DFT results

MgPdO3 [R3c, No. 161], (11-20) surface by r2SCAN+rVV10 => VBM depth below vacuum 6.61 eV
beta-SnB4O7, (100) surface, terminated by a half-occupied layer of SnO over B, from the bulk band edges by DFT (r2SCAN) => VBM depth below vacuum 5.61 eV
Rb4P21I [Cmcm, No. 63], (110) surface, terminated by a half-occupied layer of P over I, from the bulk band edges by hybrid DFT (HSE06) => VBM depth below vacuum 5.12 eV
18R-SnSe2 [R-3m], (0001) surface by r2SCAN+rVV10 => VBM depth below vacuum 6.30 eV
Cs2NaYCl6 [Fm-3m], (110) surface, ending in half a plane of Cl over Cs2NaYCl2, from the bulk band edges by hybrid DFT (HSE06) => VBM depth below vacuum 8.31 eV
MnTe [F-43m], (110) surface by DFT (r2SCAN) => VBM depth below vacuum 5.78 eV [measured: MnTe (P63mc): surface ionisation energy = 5 eV (film, UPS work function plus XPS valence-band maximum)]
Rb2CrO4 [Pnma, No. 62], (001) surface, terminated by Rb over 2 O, from the bulk band edges by hybrid DFT (HSE06) => VBM depth below vacuum 6.37 eV
Cu2VO3(AsO4) [P-1, No. 2], (01-1) surface by r2SCAN+U+rVV10 => VBM depth below vacuum 7.50 eV